DFT results

[optB88-vdW] SnTa3 [Pm-3n], (001)-plane biaxial strain: -1.2%: mean density of states in a window of roughly ±0.2 eV centred on E_F = 1.199 states/eV per atom, elastic strain energy = 4.482 meV atom⁻¹, mean in-plane stress (negative in compression) = -3.686 GPa
[WC] CdO3V [I4/mcm]: mean density of states in a window of roughly ±0.2 eV centred on E_F = 0.430 states/eV per atom, spin polarization ratio near the Fermi energy = 63.44 %, maximum atom-resolved spin moment = 0.908 Bohr magnetons
[DFT-PBEsol] Au3La2Pd2 [C2/m]: mean density of states in a window of roughly ±0.2 eV centred on E_F = 0.443 states/eV per atom, Voigt–Reuss–Hill shear modulus = 29.06 GPa, Young's modulus (Voigt–Reuss–Hill average) = 80.18 GPa, isotropic Poisson ratio (VRH) = 0.380, speed of sound (longitudinal, polycrystalline) = 3.493 km/s, shear sound speed (polycrystalline) = 1.538 km/s
[vdW-DF3-opt1] CuPd2Sn [P4/mmm], at 6 GPa: mean density of states in a window of roughly ±0.2 eV centred on E_F = 0.377 states/eV per atom, mean carrier speed at the Fermi energy = 7.142 10⁵ m/s
[DFT-PBEsol] Pd4PtTa2(001) surface [C2/m], slab thickness = 12.6 Å: mean density of states in a window of roughly ±0.2 eV centred on E_F = 0.553 states/eV per atom
[DFT-PBEsol] Ti4CoGe3 [I4/mcm], (101) surface, 4.4 Å film: mean density of states in a window of roughly ±0.2 eV centred on E_F = 0.982 states/eV per atom
[DFT-r2SCAN] Mg5NiPd4(110) surface [P4/mmm], slab thickness = 8.5 Å (remark: doubtful): mean density of states in a window of roughly ±0.2 eV centred on E_F = 0.376 states/eV per atom
[rSCAN] RuSn2 [I4/mcm], -1.6% uniaxial strain along [100]: mean density of states in a window of roughly ±0.2 eV centred on E_F = 0.570 states/eV per atom
[MS-B86bl] CCo2 [Pnnm]: mean density of states in a window of roughly ±0.2 eV centred on E_F = 0.901 states/eV per atom
[WC] CaNiRuSi2 [I-4m2], using the CaPdRuSi2 cell parameters: mean density of states in a window of roughly ±0.2 eV centred on E_F = 0.506 states/eV per atom
[DFT-PBEsol] Al4GaNi [P4/mmm]: mean density of states in a window of roughly ±0.2 eV centred on E_F = 0.258 states/eV per atom
[DFT-PBEsol] TaPbSe2 [P63/mmc]: mean density of states in a window of roughly ±0.2 eV centred on E_F = 0.424 states/eV per atom, Voigt–Reuss–Hill shear modulus = 24.07 GPa, Young's modulus (Voigt–Reuss–Hill average) = 64.55 GPa, elastic stiffness constant C11 = 136.6 GPa, elastic stiffness constant C12 = 43.89 GPa, elastic stiffness constant C13 = 21.54 GPa
[DFT-r2SCAN] Co4Rh [I4/m]: mean density of states in a window of roughly ±0.2 eV centred on E_F = 0.791 states/eV per atom, spin polarization ratio near the Fermi energy = -64.43 %, maximum atom-resolved spin moment = 1.976 Bohr magnetons
[DFT-r2SCAN] CeAg3As2 [P-3m1], on the lattice of CeAg3Sb2: mean density of states in a window of roughly ±0.2 eV centred on E_F = 1.344 states/eV per atom, spin polarization ratio near the Fermi energy = 97.69 %, maximum atom-resolved spin moment = 0.912 Bohr magnetons
[DFT-PBEsol] TaAg2In [P4mm], on the lattice of ZrAg2In: mean density of states in a window of roughly ±0.2 eV centred on E_F = 0.478 states/eV per atom, mean carrier speed at the Fermi energy = 5.430 10⁵ m/s, unscreened plasma energy averaged over polarisation directions = 4.646 eV, intraband plasma frequency ω_p (E ∥ ab) = 4.755 eV, c-axis unscreened plasma energy = 4.419 eV, ρ × λ (directional average) = 13.33 10⁻¹⁶ Ω m²
[optB86b-vdW] Co2ScSn [Fm-3m]: mean density of states in a window of roughly ±0.2 eV centred on E_F = 0.395 states/eV per atom, mean carrier speed at the Fermi energy = 4.010 10⁵ m/s, spin polarization ratio near the Fermi energy = 76.32 %, maximum atom-resolved spin moment = 0.625 Bohr magnetons; vs expt.: ordered moment 0.55 μB (for Co, magnetization at 5 K)
[DFT (LDA)] AsSiTe2Zr2 [P-4m2], (001)-plane biaxial strain: +2.25% (remark: doubtful: it relaxed to a cell whose proportions differ from the given one's by over 8%): mean density of states in a window of roughly ±0.2 eV centred on E_F = 0.269 states/eV per atom, elastic strain energy = 5.767 meV atom⁻¹, mean in-plane stress (negative in compression) = -0.776 GPa
[PBEsol+U+SOC] La2PtCuAl4 [Amm2]: mean density of states in a window of roughly ±0.2 eV centred on E_F = 0.393 states/eV per atom
[DFT-r2SCAN] Co3Fe3Ni4 [P3m1]: mean density of states in a window of roughly ±0.2 eV centred on E_F = 0.832 states/eV per atom, spin polarization ratio near the Fermi energy = -68.26 %, maximum atom-resolved spin moment = 2.876 Bohr magnetons
[DFT-PBEsol] AlHf2Nb [Cmcm], -3% uniaxial strain parallel to [001]: mean density of states in a window of roughly ±0.2 eV centred on E_F = 0.811 states/eV per atom, elastic strain energy = 8.561 meV atom⁻¹, σ (uniaxial, tension positive) = -4.814 GPa
[optB88-vdW] AuBi [P63/mmc]: mean density of states in a window of roughly ±0.2 eV centred on E_F = 0.426 states/eV per atom
[DFT (LDA)] CoGaIrV [F-43m]: mean density of states in a window of roughly ±0.2 eV centred on E_F = 0.655 states/eV per atom, mean carrier speed at the Fermi energy = 1.677 10⁵ m/s, spin polarization ratio near the Fermi energy = 86.94 %, maximum atom-resolved spin moment = 1.191 Bohr magnetons
[DFT-HSE06] Pt4Ni4Ga, (100) film, about 8 Å thick (on the ordered crystal's own axes), with Au for the outermost Ni: mean density of states in a window of roughly ±0.2 eV centred on E_F = 0.442 states/eV per atom
[DFT-PBEsol] Ag4SbSe4(110) surface [C2/m], slab thickness = 14.7 Å: mean density of states in a window of roughly ±0.2 eV centred on E_F = 0.349 states/eV per atom
[DFT-r2SCAN] LuPtP [P-6m2]: mean density of states in a window of roughly ±0.2 eV centred on E_F = 0.328 states/eV per atom, mean carrier speed at the Fermi energy = 6.372 10⁵ m/s, unscreened plasma energy averaged over polarisation directions = 4.629 eV, intraband plasma frequency ω_p (E ∥ ab) = 4.537 eV, c-axis unscreened plasma energy = 4.809 eV, ρ × λ (directional average) = 16.36 10⁻¹⁶ Ω m²
[DFT (LDA)] CaNPZn [P4/nmm], using the CaNiPN cell parameters: mean density of states in a window of roughly ±0.2 eV centred on E_F = 0.177 states/eV per atom
[DFT-r2SCAN] Au2Mo [Immm], using the MoPd2 cell parameters: mean density of states in a window of roughly ±0.2 eV centred on E_F = 1.004 states/eV per atom, mean carrier speed at the Fermi energy = 3.430 10⁵ m/s
[DFT-r2SCAN] Ni2PdS4 [Cmmm], at 6 GPa: mean density of states in a window of roughly ±0.2 eV centred on E_F = 0.498 states/eV per atom
[DFT-r2SCAN] AgCoMg2Zn2 [C2/m]: mean density of states in a window of roughly ±0.2 eV centred on E_F = 0.410 states/eV per atom
[DFT-r2SCAN] CoHf2Si2 [C2/m]: mean density of states in a window of roughly ±0.2 eV centred on E_F = 0.600 states/eV per atom
[LDA (VWN)] Ag5Sn(100) surface [Cmmm], slab thickness = 8.4 Å: mean density of states in a window of roughly ±0.2 eV centred on E_F = 0.291 states/eV per atom
[DFT-r2SCAN] Ta4RhNi [I422]: mean density of states in a window of roughly ±0.2 eV centred on E_F = 0.796 states/eV per atom, Voigt–Reuss–Hill shear modulus = 78.67 GPa, Young's modulus (Voigt–Reuss–Hill average) = 212.3 GPa, elastic stiffness constant C11 = 344.0 GPa, elastic stiffness constant C12 = 216.1 GPa, elastic stiffness constant C13 = 145.6 GPa